Calculated properties

formula, symmetry, case, theory, remark, volume [Å³ per atom], lab value
B20 MnSi, P2₁3, at 15 GPa, DFT (r2SCAN), doubtful, 11, MnSi (P213) at ambient pressure: volume = 11.82 Å³/atom (diffraction)
TiPtCu, P-6m2, -, SCAN+rVV10, -, 14, -